Zr₄InBiN₂ [P-6m2, No. 187]
functional: DFT (r2SCAN)
bulk modulus: 135 GPa

SrSbS₄ [P-1, No. 2]
functional: evGW0@r²SCAN
calculated bandgap: 2.00 eV

SrAg₂O₂ [I4₁/amd, No. 141]
functional: DFT (r2SCAN)
minimum silver–oxygen bond distance d_min: 2.09 Å
minimum strontium–oxygen bond distance d_min: 2.42 Å

Sr₂P [R-3m, No. 166]
functional: r²SCAN+rVV10
monolayer thickness t (top to bottom atomic plane): 3.14 Å
layer strain upon isolation from the bulk: -0.7 %
interlayer spacing in the crystal: 7.06 Å
shortest distance between atoms in adjacent layers: 4.74 Å

β-Li₃TaO₄, N substitutional on O (N_O), Wyckoff site 8f, x = 0.17, y = 0.38, z = 0.86
functional: hybrid DFT (HSE06)
(+3/+2) level relative to the valence band maximum: 1.26 eV
(+3/+2) level's depth below the conduction band minimum: 4.95 eV
(0/−1) level relative to the valence band maximum: 2.03 eV
(0/−1) level's depth below the conduction band minimum: 4.18 eV

Hf₃Ni₂RhAl₃ [P-62m, No. 189]
functional: DFT (r2SCAN)
stiffness matrix element C11: 243 GPa
stiffness matrix element C12: 94.3 GPa
stiffness matrix element C13: 146 GPa
stiffness matrix element C33: 182 GPa
stiffness matrix element C44: 106 GPa

Se₄₄.₅Te₂₈.₅Ge₂₇ glass
functional: a learned potential
specific mass: 4.492 g/cm³
number density: 29.692 atoms/nm³
mean coordination number ⟨r⟩: 2.576

A15 V3Sn [Pm-3n], -1.5% uniaxial strain along [110]
functional: PET-MAD-S 1.6 (machine-learned potential)
lowest optical-branch frequency at the BZ center (negative for an imaginary mode): 76.91 cm⁻¹

TaCrP4 [Cm]
functional: DFT (r2SCAN)
G-modulus: 105 GPa
Young's modulus of elasticity: 250 GPa
Poisson ratio (ν): 0.19
volumetric mass density: 6.73 g/cm³
hydrostatic bulk modulus: 131 GPa
universal anisotropy index (5G_V/GR + KV/KR − 6): 0.31

ThSe₂(001) slab [Pnma, No. 62], terminated by Se over Th
functional: r²SCAN+rVV10
γ_surf: 0.77 J/m²

Mg₃Mn₂Ge₂Te₇ [P3m1, No. 156]
functional: hybrid DFT (HSE06)
calculated bandgap: 1.71 eV

Y₄Ru₇Ge₆ [Im-3m, No. 229]
functional: DFT (r2SCAN)
CIELAB lightness L*: 78
a* (CIELAB colour): 5
CIELAB b* (+ yellow, − blue): 3
CIELAB chroma C*: 6

C₄H₆N₄O₃S₂ [P-1, No. 2], biaxial ε∥ = -0.5%, (100) plane
functional: r²SCAN+D4
V/N: 10.5 Å3/atom
lab value: unstrained C4H6N4O3S2 (P-1): volume = 10.81 Å³/atom (100 K, diffraction)

PH₇ClF₃ [P1, No. 1]
functional: r²SCAN+rVV10
bulk modulus: 15 GPa

SnNbF₇ [P2₁/m, No. 11]
functional: GW (G0W0 from r²SCAN)
calculated bandgap: 6.05 eV

ZnSb₄(NH₃)₆S₇ [P-1, No. 2]
functional: r²SCAN+D4
net magnetic moment μ: 0.00 μ_B/atom